Computed values

Sc<sub>3</sub>InS<sub>6</sub> (R3, No. 146), Sn<sub>In</sub> defect | r2SCAN with HSE06 band edges | free-to-bound emission linewidth at 300 K (hole capture in charge state 0) 0.34 eV
Sr<sub>2</sub>PdO<sub>3</sub> (Immm, No. 71) | r2SCAN + SOC (remark: The undoped crystal's own electrons and holes change the coefficient by 10 μV/K or more up to 10¹⁹ per cm³ at 600 K and up to 10²⁰ at 900 K, and the second set's often at heavier doping and lower temperature too. Those values, of which some even have their sign reversed, hang on the gap, and on giving electrons and holes the same relaxation time. r2SCAN usually makes a gap too narrow. HSE06 gives these bands a gap of 2.03 eV) | undoped Seebeck coefficient α at 300 K (scattering rate ∝ DOS) -925 uV/K | undoped Seebeck coefficient α at 600 K (scattering rate ∝ DOS) -503 uV/K | undoped Seebeck coefficient α at 900 K (scattering rate ∝ DOS) -363 uV/K
ordered Hf<sub>0.5</sub>Zr<sub>0.5</sub>O<sub>2</sub> (P2<sub>1</sub>, No. 4), S<sub>O</sub> defect, Wyckoff position 2a (0.43, 0.14, 0.37) | r2SCAN with HSE06 band edges (remark: further charges may be stable) | zero-phonon energy for electron capture at a centre of charge +2 3.56 eV | E<sub>rel</sub> (e⁻ capture at q = +2) 2.60 eV | average vibrational quantum for electron capture by a centre of charge +2 43 meV | lower bound on the HR factor for electron capture at charge +2 60.6 | classical ΔE<sub>b</sub> for nonradiative electron capture at charge +2 0.09 eV | free-to-bound emission peak (radiative electron capture, initial q = +2) 0.96 eV
samarium dihydride (Fm-3m, No. 225) | r²SCAN | average volume per atom 12.9 Å^3/atom; vs lab value: volume = 12.95 Å³/atom (diffraction)
Ag<sub>2</sub>SnGeBr<sub>6</sub> (R3, No. 146), under uniaxial strain of -1.5% in the [0001] direction | HSE | lowest zone-center optical phonon frequency (negative if imaginary) 22.62 cm^-1
RhNi<sub>7</sub> (Fm-3m, No. 225) | r²SCAN | lowest zone-center optical phonon frequency (negative if imaginary) 125.8 cm^-1
wurtzite carborundum | GW (G0W0 from r2SCAN) | calculated bandgap energy 3.51 eV; vs lab value: band gap = 3.2 eV (2H)
bismuth oxyselenide (I4/mmm, No. 139), Nb<sub>Bi</sub> defect, 1-in-10 replacement | HSE (remark: doubtful: the moment doesn't fit the electron count, so bands are partly filled on this k-mesh) | calculated maximum bandgap in the neighbourhood of the Fermi energy 0.720 eV | calculated gap between the highest occupied and lowest unoccupied levels 0.000 eV | net μ<sub>spin</sub> per cell 1.75 Bohr magnetons | maximum spin magnetic moment on a single atom 1.267 Bohr magnetons
Ca<sub>2</sub>NiPt<sub>2</sub> (Immm, No. 71) | r²SCAN | mean atoms-in-molecules (AIM) charge on Ca 1.38 e | mean atoms-in-molecules (AIM) charge on Ni -0.22 e | mean atoms-in-molecules (AIM) charge on Pt -1.27 e
YScNiRu (F-43m, No. 216), ruthenium-99 Mössbauer spectra | r²SCAN | isomer shift (IS) at the Ru site relative to Ru metal 0.04 mm/s | Ru Mössbauer quadrupole coupling constant e²qQ 0.00 mm/s
Hg<sub>4</sub>SSe<sub>2</sub>Te (P-4m2, No. 115) | GGA-PBEsol | density ρ 7.900 g/cm^3 | avg. NN distance r<sub>NN</sub> 2.649 angstrom | unit-cell parameter a 4.381 angstrom | c-axis length 12.27 angstrom | mean distance between the mercury site and the 4 closest atoms 2.676 angstrom
SrAu<sub>6</sub>In<sub>4</sub> (P-6, No. 174) | r²SCAN | ΔH<sub>f</sub> -0.40 eV atom⁻¹
Ta2WZrSe8 (P-6m2) | LDA | near-Fermi-level density of states (DOS, window half-width ≈ 0.4 eV) 0.458 states/eV per atom
CaY<sub>2</sub>Te<sub>4</sub> (P2/m, No. 10), at T = 600 K | r2SCAN+rVV10 | κ<sub>L</sub> along a 1.9 W/m·K | LTC along the b-axis 2.3 W/m·K | lattice thermal conductivity along the c axis 1.4 W/m·K
ordered Hf<sub>0.25</sub>Zr<sub>0.75</sub>N (Pmmm, No. 47) | GGA-PBEsol | lowest zone-center optical phonon frequency (negative if imaginary) 126.0 cm^-1 | e-ph coupling constant 0.668 | electron mean free path at 300 K 6.061 nm
Ca<sub>6</sub>GaN<sub>5</sub> (P6<sub>3</sub>/mcm, No. 193) | GW (G0W0 from r2SCAN) | calculated E<sub>g</sub>^dir 2.03 eV | quasi-particle pole strength at the valence band top 0.72 | QP renormalization factor Z<sub>CBM</sub> 0.80 | calculated SOC-corrected band gap 1.77 eV | calculated minimum direct band gap with spin-orbit coupling 2.03 eV
CrVO<sub>3</sub> (P1, No. 1) | r2SCAN+U | Cr 3d orbital occupancy per atom 4.1 | chromium 3d band centre (filled states only, valence band top at zero) -3.32 eV | V 3d orbital occupancy per atom 3.1 | vanadium 3d band centre (filled states only, valence band top at zero) -2.63 eV | O 2p orbital occupancy per atom 5.0 | oxygen 2p band centre (filled states only, valence band top at zero) -4.79 eV
TiCu3 (Pmmn), (100) surface, 4.3 Å film | HSE | near-Fermi-level density of states (DOS, window half-width ≈ 0.2 eV) 0.696 states/eV per atom
Co<sub>3</sub>Mn(PO<sub>4</sub>)<sub>4</sub> (Pm, No. 6) | r2SCAN+U | shear modulus 51.6 GPa | E-modulus 121 GPa | ν 0.18 | density ρ 3.79 g/cm^3 | bulk modulus −V(∂P/∂V) 60.0 GPa | elastic anisotropy (universal index) 0.50
Nb<sub>6</sub>RhIr (Pm-3, No. 200) | r²SCAN | bulk modulus B<sub>0</sub> 223 GPa
Cs<sub>4</sub>AuHCl<sub>2</sub> (P2/m, No. 10) | r2SCAN+rVV10 shifted to the HSE06 gap | n (λ = 589 nm, E nearly ⊥ bc) 1.78 | refractive index n along [010] at λ = 589 nm 1.79 | refractive index at 9° from [001] at a wavelength of 589 nm 1.79
Tl<sub>4</sub>CePm<sub>3</sub>S<sub>8</sub> (R-3m, No. 166) | r2SCAN+rVV10 | in-plane electron effective mass m*<sub>ab</sub> 3.9 m_e | m<sub>e</sub>*[001] 5.0 m_e
FePd2Au3 (P-1) | r²SCAN | largest sphere-integrated spin magnetisation 3.45 Bohr magnetons
BaCdNiF6 (P-31c) | r2SCAN+U | density of states effective mass for electrons 0.40 m_e | electron effective density of states (Nc) at 300 K 6.2e+18 per cm³ | ΔE to next CB (same spin) 0.81 eV | energy separation to the opposite-spin conduction band minimum 0.05 eV | m*<sub>DOS</sub>,h 30 m_e | N<sub>V</sub> (300 K) 4.1e+21 per cm³